Compound	Space group	Method	V/N [A^3/atom]	observed
SbI3	C2/m	rVV10	41.8	SbI3 (R-3): volume = 42.20 Å³/atom (diffraction)